We ran r2SCAN meta-GGA on ZnCaH4 (Cmcm) and found that its mean Bader atomic volume of calcium is 13.9 Å^3, its mean Bader atomic volume of zinc is 15.7 Å^3 and its mean Bader atomic volume of hydrogen is 10.7 Å^3.
We ran r2SCAN+rVV10 on TlRb3Te2 (Ibam) and found that its calculated smallest direct gap is 1.44 eV and its calculated band gap with SOC is 1.31 eV.
We ran r2SCAN meta-GGA on HfNH (F-43m) and found that its calculated minimum direct energy gap is 2.687 eV.
When MoSi2-type AlAu2 is calculated with r2SCAN meta-GGA, the density of states within about 0.2 eV of the Fermi energy is 0.225 states/eV per atom and the Fermi velocity averaged over the Fermi surface is 12.26 10⁵ m/s.
We ran SOGGA11-X on GeSi5 (Imm2) (-2.25% uniaxial strain along [010], other dimensions held) and found that its calculated band gap is 2.50 eV.
When CsCuRu2O8 (R-3) is calculated with HSE06 hybrid DFT, the largest sphere-integrated Cu moment magnitude is 0.80 Bohr magnetons, the largest sphere-integrated Ru moment magnitude is 0.66 Bohr magnetons and the largest sphere-integrated O moment magnitude is 0.13 Bohr magnetons.
We ran PBE0 on Ba3P3O10Cl (Pca21) and found that its a is 14.332 Å, its unit-cell edge length b is 5.622 Å and its c-axis lattice parameter is 14.241 Å. Measurements on it find a = 14.277, b = 5.597, c = 14.159 Å (293 K, diffraction, on the paper's own axes).
When a Nb4TaSe2S2(001) slab (C2/m) (Se termination above Nb) is calculated with r2SCAN meta-GGA, the Δz of surface Se (positive away from the slab center) is 0.03 Å.
When (BF3)(CF4)2(ClO2F) (P1) (gap: G0W0) is calculated with the Bethe-Salpeter equation (on r2SCAN's bands, from G0W0's gap), the calculated first bright exciton energy (based on the G0W0 gap) is 7.46 eV.
We ran r2SCAN+rVV10 on Ba3As14(010) [P21/c] on B(11-20) [R-3m], coincidence cell 2 and found that its interface separation energy is 1.98 J/m2, its d_min (film–substrate) is 1.99 Å and its interface dipole is 0.445 eV.
When HgLaRbS3 (Cmcm) is calculated with HSE06 hybrid DFT, the calculated band gap is 2.79 eV.
When a Sc3Pt electrode on a-ZrO2 is calculated with r2SCAN with HSE06 band edges (remark: a learned potential made the glass; doubtful), the EF − Ev at the interface is 4.298 eV.